Sc₆Ge₂AsTe₃ [C2/m, #12] by DFT-r2SCAN => elastic tensor component C46 -5.8 GPa
AlZn₃Ag₄Ca₂ [P-4m2, #115] by DFT-r2SCAN => elastic tensor component C11 64.6 GPa, elastic tensor component C12 62.3 GPa, elastic tensor component C13 64.9 GPa, elastic tensor component C33 95.4 GPa, elastic tensor component C44 24.6 GPa, elastic tensor component C66 22.9 GPa
Al₅RhNi₄ [P4/mmm, #123] by DFT-r2SCAN => elastic tensor component C11 260 GPa, elastic tensor component C12 139 GPa, elastic tensor component C13 156 GPa, elastic tensor component C33 238 GPa, elastic tensor component C44 132 GPa, elastic tensor component C66 130 GPa
Al₄Zn₂Hf₃ [C2/m, #12] by DFT-r2SCAN => elastic tensor component C46 9.1 GPa
cobalt(III) phosphate [Pna2₁, #33] by r²SCAN+U => elastic tensor component C44 7.5 GPa, elastic tensor component C55 8.1 GPa, elastic tensor component C66 19.4 GPa
α-cristobalite silica by DFT-r2SCAN => elastic tensor component C11 58.5 GPa, elastic tensor component C12 4.3 GPa, elastic tensor component C13 -8.8 GPa, elastic tensor component C33 46.8 GPa, elastic tensor component C44 75.3 GPa, elastic tensor component C66 27.9 GPa [experiment: C11 = 59.4 GPa (Brillouin scattering), C12 = 3.8 GPa (single crystal, Brillouin scattering), C13 = -4.4 GPa (single crystal, Brillouin scattering), C33 = 42.4 GPa (Brillouin scattering), C44 = 67.2 GPa (single crystal, Brillouin scattering), C66 = 25.7 GPa (Brillouin scattering)]
AgS2O6F2 [P-1] by r²SCAN+rVV10 => elastic tensor component C24 -6.5 GPa, elastic tensor component C25 -2.0 GPa, elastic tensor component C26 1.3 GPa, elastic tensor component C34 4.6 GPa, elastic tensor component C35 -1.5 GPa, elastic tensor component C36 0.1 GPa
In₂Y₄O [P2₁/m, #11] by DFT-r2SCAN => elastic tensor component C11 106 GPa, elastic tensor component C12 24.1 GPa, elastic tensor component C13 37.5 GPa, elastic tensor component C22 104 GPa, elastic tensor component C23 35.0 GPa, elastic tensor component C33 123 GPa